Simulation summary

LiMg2Ga (Fm-3m); DFT (PBE); formation energy from the elements: -0.18 eV/atom
ZrNiSi (P-62m); DFT (r2SCAN); formation energy from the elements: -0.85 eV/atom
MnAs2S4 (C2/c); r2SCAN+rVV10; formation energy from the elements: -0.38 eV/atom
Rb2Cd(CO3)2 (R-3m); DFT (r2SCAN); formation energy from the elements: -1.70 eV/atom
sodium hydroxide (Pmn21); DFT (r2SCAN); formation energy from the elements: -1.38 eV/atom; vs experiment: NaOH (Cmcm): formation enthalpy = -425.61 kJ/mol (298.15 K)
K3NaBaSb2 (R3m); r2SCAN+rVV10; formation energy from the elements: -0.72 eV/atom
Hf3Ti2Ga3H (P63/mcm); DFT (r2SCAN); formation energy from the elements: -0.57 eV/atom
SrSbI (P4/nmm); optB86b-vdW; formation energy from the elements: -1.28 eV/atom
SrSc2Po4 (P2/c); r2SCAN+rVV10; formation energy from the elements: -1.27 eV/atom
LaMnFeS4 (P4/nbm); DFT (r2SCAN); formation energy from the elements: -1.41 eV/atom
Fe2SbO6 (C2); r2SCAN+U; formation energy from the elements: -1.46 eV/atom
YAlN2 (P3m1); MACE-MPA-0 (machine-learned potential); formation energy from the elements: -1.27 eV/atom
CuAl(SO4)2 (C2/m); DFT (r2SCAN); formation energy from the elements: -1.69 eV/atom
zinc phosphorus trisulfide (P-1), spin polarization neglected; r2SCAN+rVV10; formation energy from the elements: -0.52 eV/atom
Eu2GeSe4 (P21); r2SCAN+rVV10; formation energy from the elements: -1.46 eV/atom
scandium digermanide (Cmcm); DFT (PBEsol); formation energy from the elements: -0.66 eV/atom
Na2Eu2ZnO5 (P3m1); DFT (r2SCAN); formation energy from the elements: -2.35 eV/atom
AgGeSbTe3 (P3m1); r2SCAN+rVV10; formation energy from the elements: -0.07 eV/atom
TiPtSi (F-43m); PET-OMAD-S (machine-learned potential); formation energy from the elements: -0.98 eV/atom
Hf2CN (R-3m); PET-OMat-S (machine-learned potential); formation energy from the elements: -1.47 eV/atom
rhombohedral perovskite BiAlO3; DFT (r2SCAN) (remark: doubtful: it includes the strain energy of another functional's geometry); formation energy from the elements: -2.31 eV/atom
CsLiCd3O4 (Pm); DFT (r2SCAN); formation energy from the elements: -1.35 eV/atom
Ta2RuAl5 (P4/mmm); DFT (PBEsol); formation energy from the elements: -0.21 eV/atom
LiCa2Cd (Fm-3m); DFT (r2SCAN); formation energy from the elements: -0.21 eV/atom
Cs2BaH4 (P42/ncm); r2SCAN+rVV10; formation energy from the elements: -0.38 eV/atom
vanadium(III) chloride (Fddd); r2SCAN+U; formation energy from the elements: -1.49 eV/atom; vs experiment: VCl3 (R-3): formation enthalpy = -580.8 kJ/mol (298 K, standard value quoted from the CRC Handbook)
TiRu2Os3Al4 (R-3m); DFT (r2SCAN); formation energy from the elements: -0.63 eV/atom
Ni3Pt (Pnma); DFT (r2SCAN); formation energy from the elements: -0.06 eV/atom
lithium oxide (Fm-3m); DFT (PBE); formation energy from the elements: -1.87 eV/atom; vs experiment: formation enthalpy = -142.4 kcal/mol (fluorite type, 298 K)
HfNi2Si2 (I4/mmm); rSCAN; formation energy from the elements: -0.78 eV/atom
ScSbO3 (R-3); r2SCAN+D4; formation energy from the elements: -2.63 eV/atom
strontium metasilicate (Pnma); DFT (r2SCAN); formation energy from the elements: -3.20 eV/atom; vs experiment: SrSiO3 (C2/c): formation enthalpy = -1633.9 kJ/mol (298 K)